Calculated properties

Within WC, CGaV₂ MAX phase ((0001) biaxial strain, ε = +1%) is found to have a DOS near EF (about ±0.2 eV) of 0.567 states/eV per atom.
Si₂Zr (space group Cmcm) was studied in HSE, where its DOS near EF (about ±0.2 eV) equals 0.223 states/eV per atom.
Within LDA (VWN), AlGa₂ (space group P4/mmm) is found to have a DOS near EF (about ±0.2 eV) of 0.427 states/eV per atom and a Fermi velocity averaged over the Fermi surface of 10.80 10⁵ m/s.
Within r2SCAN+D3(BJ)-ATM, RuO2 (space group P42/mnm) is found to have a DOS near EF (about ±0.2 eV) of 0.505 states/eV per atom, an intraband plasma frequency ωp (isotropic average) of 3.410 eV, a Drude plasma frequency for light polarized in the basal plane of 3.467 eV, an intraband plasma frequency ωp (E ∥ c) of 3.294 eV, a direction-averaged ρλ of 14.16 10⁻¹⁶ Ω m² and an ab-plane ρ × λ of 13.78 10⁻¹⁶ Ω m². Measurements on it find a plasma energy of 5.22 eV (Drude term of Drude-Lorentz fit, bulk) and a plasma energy of 3.16 eV (in the basal plane, for light polarised along a, at 10 K and at room temperature, from optical reflectivity, on a single crystal).
Within HISS, Ag₈Al(100) (space group I4/mmm) (film 4.3 angstroms in thickness) (remark: doubtful) is found to have a DOS near EF (about ±0.2 eV) of 0.180 states/eV per atom.
Within optPBE-vdW, GeNiZr (space group P4/nmm) (at 15 GPa) is found to have a DOS near EF (about ±0.2 eV) of 0.477 states/eV per atom.
Au₅Ni (space group Cmmm) was studied in r2SCAN+rVV10, where its DOS near EF (about ±0.2 eV) equals 0.418 states/eV per atom.
PdRuSb (space group F4̄3m) was studied in MS1, where its DOS near EF (about ±0.2 eV) equals 0.487 states/eV per atom and its Fermi velocity averaged over the Fermi surface equals 6.293 10⁵ m/s.
AgTi (space group Pmma) (ε_biax = +2.4% in the (010) plane, all other strains zero) was studied in LDA, where its DOS near EF (about ±0.2 eV) equals 1.495 states/eV per atom, its Fermi velocity averaged over the Fermi surface equals 2.423 10⁵ m/s, its spin polarisation in the vicinity of the Fermi level equals -10.55 % and its largest single-site spin moment (m_max) equals 0.379 Bohr magnetons.
GaNi₂Ru (space group P4/mmm) (using the FeNi₂Ga cell parameters) was studied in r²SCAN, where its DOS near EF (about ±0.2 eV) equals 0.841 states/eV per atom, its Fermi velocity averaged over the Fermi surface equals 2.999 10⁵ m/s and its spin polarisation in the vicinity of the Fermi level equals -38.23 %.
Pd₄Si₄Sr (space group I4/m) was studied in mBEEF, where its DOS near EF (about ±0.2 eV) equals 0.180 states/eV per atom.
Within HSEsol+SOC, AgCu₆Ni (space group P2/m) (at 2.5 GPa) is found to have a DOS near EF (about ±0.2 eV) of 0.234 states/eV per atom.